Calculated properties

formula & space group & system & method & calculated band gap [eV] & experiment \\
\hline
Al$_{2}$AsGa$_{2}$P$_{3}$ & No. 8 & +1.5% [001] uniaxial strain, lateral dimensions fixed & HSE06@PBE & 1.83 & - \\
monoclinic strontium metaniobate & - & - & hybrid DFT (HSE06) & 4.53 & band gap 4.18 eV (powder, UV-vis diffuse reflectance absorption edge) \\